Calculated properties

GGA-PBEsol predicts that YTaN2O (Fmm2, #42) has a theoretical E_g (direct) of 1.572 eV. In the lab, YTaN2O (alloy, Pnma) shows a band gap of 2.1 eV (diffuse reflectance).